r²SCAN+rVV10 gives C10H24Br3HgN (P-1) a volume of 10.1 Å³ per atom. GGA-PBEsol gives BiCuO4 (Cmmm, #65) a volume of 11.7 Å³ per atom. In the lab, RhSn2 (I4/mcm) shows a volume of 19.37 Å³/atom (diffraction). HSE gives RhSn2 (Fm-3m, #225) a volume of 21.0 Å³ per atom. r²SCAN predicts that PtCoO2 (R-3m, #166) (at 15 GPa) has a volume of 9.8 Å³ per atom. r²SCAN gives Ti3VC2P2 (P-6m2, #187) (P-6m2 order with 15% unlike pairs) a volume of 12.2 Å³ per atom. BEEF-vdW predicts that Mg3MnFe2Pt6 (Cmmm, #65) (remark: not the ground state) has a volume of 15.4 Å³ per atom. r²SCAN+rVV10 gives NiPt2Se6 (C2/m, #12) a volume of 21.7 Å³ per atom. Tersoff (force field) predicts that SiGe (P-6m2) (-0.5% biaxial strain in the (0001) plane) has a volume of 21.1 Å³ per atom. MACE-MPA-0 (machine-learned potential) predicts that 2H-YCuO2 has a volume of 15.9 Å³ per atom. PET-OMat-S (machine-learned potential) predicts that TlCuO2 (P63/mmc, #194) has a volume of 16.0 Å³ per atom. r²SCAN predicts that MoSi2-type Au2Al (I4/mmm, #139) has a volume of 16.4 Å³ per atom. r²SCAN predicts that Y2Ni3 (Cmce, #64) has a volume of 17.3 Å³ per atom. EAM (force field) predicts that Ag5Al4 (Immm) (-2.4% biaxial strain in the (010) plane) (remark: doubtful: it relaxed to a cell whose proportions differ from the given one's by over 8%) has a volume of 16.5 Å³ per atom. In experiments on WAlO4 (C2/m), the volume is 9.78 Å³/atom (diffraction). HSE gives WAlO4 (Cmmm) a volume of 9.8 Å³ per atom. HSE predicts that LiScTaCoCu2Al3 (Pm, #6) has a volume of 15.1 Å³ per atom. MACE-MPA-0 (machine-learned potential) gives PbSeS (P2/m) (1 + 1 superlattice) a volume of 30.2 Å³ per atom. HSE gives LiLa2TaO6 (P21/c, #14) a volume of 13.0 Å³ per atom. r²SCAN+rVV10 gives BiMoS3 (P21, #4) a volume of 22.7 Å³ per atom. HSE gives Pb4Sn3S6Se (Cm, #8) (-1% uniaxial strain along [010]) a volume of 26.4 Å³ per atom. When NiNb2O6 (Pbcn) is measured, the volume is 11.16 Å³/atom (diffraction). r²SCAN+U predicts that NiNb2O6 (P-1, #2) has a volume of 12.4 Å³ per atom. Measurements on InBi (P4/nmm) find a volume of 29.88 Å³/atom (diffraction). vdW-DF-cx gives InBi (P4/nmm) a volume of 29.4 Å³ per atom. HSE gives La2Si3O9 (P63/m, #176) a volume of 14.8 Å³ per atom. r²SCAN gives TiMoPt4 (Pmmm, #47) a volume of 15.2 Å³ per atom. r²SCAN+U gives MoO(SO4) (P21/m, #11) a volume of 12.6 Å³ per atom. PET-MAD-S 1.6 (machine-learned potential) gives σ-Ta2Al (P42/mnm) a volume of 17.0 Å³ per atom. In experiments on SrTa2O6 (Pnma), the volume is 13.12 Å³/atom (diffraction). r²SCAN predicts that SrTa2O6 (P-31m) has a volume of 14.4 Å³ per atom. r²SCAN gives Ti3Co2Ir (P4/mmm, #123) a volume of 13.9 Å³ per atom. r²SCAN gives HfCo4Sn6 (I-42m, #121) a volume of 18.3 Å³ per atom. optB86b-vdW gives F (C2/m, #12) (at 3 GPa) a volume of 11.6 Å³ per atom. r²SCAN predicts that InAl2N3 (P-3m1, #164) (-0.8% uniaxial strain along [11-20]) has a volume of 9.6 Å³ per atom. r²SCAN predicts that VFeSb (P63/mmc, #194) (+3% uniaxial strain along [1-100]) (remark: doubtful: the cells may differ in a second way, such as a distortion that only some of them made, so their differences needn't come from the stated change) has a volume of 15.6 Å³ per atom. As measured, C10H9BrRu (P21/m) has a volume of 10.49 Å³/atom (100 K, diffraction). r²SCAN+rVV10 gives C10H9BrRu (P21/m, #11) a volume of 10.1 Å³ per atom.